First-principles data

In2AlGaO6 (indium aluminum gallium oxide) (#146) by MACE-MPA-0 (machine-learned potential) => shear modulus (Hill average) 81.32 GPa, Young's modulus (Hill average) 210.1 GPa, highest zone-centre vibration of the computed cell 628.1 cm⁻¹, energy of mixing from InAlO3 and InGaO3 in the R3c structure 2.117 meV/atom, Poisson's ratio (Hill average) 0.291, longitudinal speed of sound in a polycrystal 6.582 km/s
Zr-Ga compound Zr11Ga5 (#38) by r2SCAN, from the Fermi surface => mean plasma frequency 1.82 eV
Ge2As (R-3m) by rev-vdW-DF2 => volume 23.3 Å³/atom
Na (Im-3m), at 8 GPa by PW91 => volume 23.5 Å³/atom; vs experiment: Na (Im-3m) at ambient pressure: volume = 37.98 Å³/atom (78 K, diffraction)
L12 PdCu3 (Pm-3m), +1.6% biaxial strain in the (001) plane by DFT-PBEsol => phonon-limited resistivity at 300 K 2.7 μΩ cm
Li2Ni2Si (lithium nickel silicide) (#141) by DFT (r2SCAN) => energy of formation -0.01 eV/atom
ZrLiSe2Cl (#164) by r2SCAN+rVV10 => net moment 0.00 μB/atom
tetragonal LaOCl by DFT-PBE => energy of formation -3.17 eV/atom; vs experiment: formation enthalpy = -1005 kJ/mol (powder, 298 K, LaCl3 hydrolysis equilibrium with La solution calorimetry)